DFT results

1. InPd₂Te in No. 14: r²SCAN V/N 21 Å3/atom
2. BeCl₆GeNa₂ in No. 146: r²SCAN+rVV10 V/N 24 Å3/atom
3. Zr3ZnIn2 in P4/mmm: LDA V/N 19 Å3/atom
4. BaAg2SnS4 in I222: AM05 V/N 25 Å3/atom [measured: volume = 24.78 Å³/atom (diffraction)]